First-principles data

crystal & symmetry & system & experimental value & functional & calculated band-gap energy [eV] \\
\hline
La₀.₁₂₅Y₀.₈₇₅ScO₃ & Pnma & disordered solid solution & - & HSE06 hybrid DFT & 6.14 \\
NbPd₂P₂ & P3̄m1 & - & - & AM05 & 0.00 \\
CdGeAsP & Cc & - & - & HSE06 hybrid DFT & 1.03 \\
Mg₂In₂O₅ & R3m & - & - & DFT-LDA & 1.44 \\
MgZnSi₂O₆ & I222 & - & - & HSE06 hybrid DFT & 5.87 \\
MgLaNO & Pca21 & - & - & HSE06 hybrid DFT & 2.55 \\
PbSWO₆ & P3 & at the lattice parameters of BaSWO₆ & - & HSE06 hybrid DFT & 4.03 \\
alpha-ZnMoO₄ & - & - & optical gap = 3.96 eV (roughly, as the cut-off of a 2 mm thickness, at an unstated temperature, by optical transmission, on a single crystal) & PBE+U & 3.60 \\
Zr3PdZn2 & P4/mmm & - & - & OFR2 & 0.00 \\
Rb₂YScS₄ & P2/m & - & - & SCAN & 2.37 \\
USbTe & P4/nmm & - & band gap = 0 eV (a metal, no gap) & HSE06 hybrid DFT & 0.00 \\
PCl₃ & Pnma & - & - & r2SCAN+rVV10 & 4.11 \\
TlSr₂MoReTcO₁₂ & C2/c & - & - & HSE06 hybrid DFT & 1.73 \\
Se₂I & C2/m & - & - & GW (G₀W₀@r2SCAN) & 0.97 \\
Sr₂YNbO₆ & P2₁/c & - & band gap = 3.9 eV (powder, diffuse reflectance) & HSE06 hybrid DFT & 4.89 \\
Te0.875Se0.125O3 & R-3c & random alloy & - & HSE06 hybrid DFT & 2.69 \\